{"formula": "Mn5Sb4", "sg": "No. 87", "xc": "r²SCAN", "bulk modulus [GPa]": 41}
{"formula": "Cs2GeCl6", "sg": "Fm-3m", "case": "Sb on Ge's site", "xc": "HSE", "transition level above valence band (+1/0) [eV]": 2.01, "transition level below conduction band (+1/0) [eV]": 1.46, "transition level above valence band (0/-1) [eV]": 2.71, "transition level below conduction band (0/-1) [eV]": 0.76}
{"formula": "C12H9Cl4NO", "sg": "No. 2", "xc": "r2SCAN+SOC", "valence spin splitting [meV]": 0.00, "valence spin splitting coefficient α [eV Å]": 0.00, "conduction spin splitting [meV]": 0.00, "conduction spin splitting coefficient α [eV Å]": 0.00}
{"formula": "TiRuCl6", "sg": "P31m", "xc": "r2SCAN+U+rVV10", "quadrupole coupling size (Ru) [MHz]": 88.5, "highest NQR line (Ru) [MHz]": 26.5}
{"formula": "LiBiMnCl6", "sg": "No. 163", "xc": "HSE", "sizes of the largest moments within atomic spheres (Mn) [μB]": 4.50}
{"formula": "BaCu(CO3)F2", "sg": "No. 57", "xc": "r²SCAN", "site moments (Cu) [μB]": 0.72, "site moments (F) [μB]": 0.07}
{"formula": "BaSrBiI", "sg": "No. 160", "xc": "HISS", "elastic constant C13 [GPa]": 13.43, "elastic constant C33 [GPa]": 27.83, "elastic constant C44 [GPa]": 12.09, "Poisson's ratio (Hill average)": 0.260, "longitudinal speed of sound in a polycrystal [km/s]": 2.658, "transverse speed of sound in a polycrystal [km/s]": 1.514}
{"formula": "CrB-type PrGa", "xc": "r²SCAN", "resistivity times mean free path along worst axis [×10⁻¹⁶ Ω m²]": 28.6, "spin polarisation of current [%]": 16}
{"formula": "Ti2Ga", "sg": "No. 63", "xc": "GGA-PBEsol", "formation energy [eV/atom]": -0.39, "experimental value": "Ti2Ga (P63/mmc): formation enthalpy -117 kJ/mol (by high-temperature direct synthesis calorimetry)"}
{"formula": "CsKAsP2", "sg": "Fmmm", "xc": "r2SCAN+rVV10 shifted to the HSE06 gap", "calculated onset above band gap [eV]": 0.33, "onset of direct absorption at 10 per μm [eV]": 1.76, "direct absorption at 589 nm [per μm]": 33, "efficiency of an ideal solar cell 0.5 μm thick by direct absorption [%]": 23.2}
{"formula": "Ge/GaAs1−xPx (x = 0.1875) heterojunction on a (110) GaP0.5625Sb0.4375 substrate", "xc": "HSE06+SOC", "hole barrier from the first layer into the second [eV]": 0.635, "calculated first layer's gap [eV]": 0.452, "calculated second layer's gap [eV]": 1.153}
{"formula": "filled skutterudite LaPt4Ge12", "xc": "r²SCAN", "interband ε2 (3 eV)": 22, "interband ε2 (5 eV)": 8.9}
{"formula": "Pd9Sn2Te", "sg": "P4/mmm", "xc": "r²SCAN", "reflectance (450 nm) [%]": 62, "reflectance (550 nm) [%]": 63, "reflectance (633 nm) [%]": 64, "reflectance (650 nm) [%]": 63}
{"formula": "Ca2BiO2(AsO4)", "sg": "No. 36", "xc": "r2SCAN+rVV10", "lattice thermal conductivity in its best direction at 300 K by the Boltzmann equation in r2SCAN [W/(m K)]": 2.87}
{"formula": "YMnGa", "sg": "No. 129", "xc": "r²SCAN", "volume [Å³/atom]": 20.8}
{"formula": "Ca3SnO", "sg": "P63/mmc", "case": "(11-21) surface", "xc": "r²SCAN", "surface energy [J/m2]": 0.94}